{"formula": "Hf2TeS6", "sg": "C2/m", "case": "Hf-site vacancy, in the growth environment that most promotes this defect", "xc": "r2SCAN+rVV10 with HSE06 band edges", "formation energy at the VBM for charge state -3 [eV]": 5.15, "formation energy at the VBM for charge state -4 [eV]": 5.78}
{"formula": "Sc3ZnS", "sg": "Pm-3m", "xc": "r²SCAN", "formation energy per atom [eV atom⁻¹]": -0.80}
{"formula": "rock-salt VN", "sg": "Fm-3m", "case": "at 12 GPa", "experiment": "VN (Fm-3m) at ambient pressure: volume 8.77 Å³/atom (diffraction)", "xc": "r2SCAN-L", "V/N [Å³/atom]": 8.4}
{"formula": "non-crystalline Zr18.18Al18.18O63.64", "case": "Mn substitutional on Zr", "xc": "HSE06", "remark": "this method missed its lab check; a learned potential made the glass; often inside a band", "std. dev. over sites, vertical level vs. VBM, -1 → 0 [eV]": 0.41}
{"formula": "NbCoAs", "sg": "Pnma", "case": "(001) surface, terminated by Nb over As", "xc": "r²SCAN", "direction-averaged surface stress (tensile positive) [N/m]": 3.1}
{"formula": "Cu2ScInO4", "sg": "P-3m1", "xc": "r2SCAN + SOC", "remark": "The undoped crystal's own electrons and holes change the coefficient by 10 μV/K or more up to 10¹⁹ per cm³ at 900 K, and the second set's often at heavier doping and lower temperature too. Those values hang on the gap, and on giving electrons and holes the same relaxation time. r2SCAN usually makes a gap too narrow. HSE06 gives these bands a gap of 2.10 eV", "intrinsic a-axis thermopower at 600 K [μV K⁻¹]": -499, "intrinsic a-axis thermopower at 900 K [μV K⁻¹]": -318, "intrinsic Scc(600 K) [μV K⁻¹]": -692, "intrinsic Scc(900 K) [μV K⁻¹]": -445}
{"formula": "SrRh2P2", "sg": "I4/mmm", "case": "(101) surface, terminated by P over Rh", "xc": "r²SCAN", "work function Φ [eV]": 4.42}
{"formula": "Fe2GaSi", "sg": "P4/mmm", "xc": "WC", "DOS near EF (about ±0.2 eV) [states/eV per atom]": 0.927, "avg. Fermi velocity vF [10⁵ m/s]": 2.616, "maximum site-projected spin moment [μB]": 0.013}
{"formula": "Ru on AlGaN2(10-10)", "xc": "r²SCAN", "interface energy per unit area [J/m^2]": 2.98}
{"formula": "Lu3AlO6", "sg": "R-3", "xc": "r²SCAN", "εs": 11.4}
{"formula": "tetragonal Nb3Si2 (100) on top of antiperovskite K3OI (100)", "xc": "r2SCAN+rVV10", "shortest nearest-neighbour distance across the interface [Å]": 1.86, "interfacial dipole shift [eV]": 2.39}
{"formula": "C6H4S4", "sg": "P21/c", "case": "at a pressure of 3 GPa", "xc": "HSE06+D3(BJ)", "calculated band gap Eg [eV]": 1.81}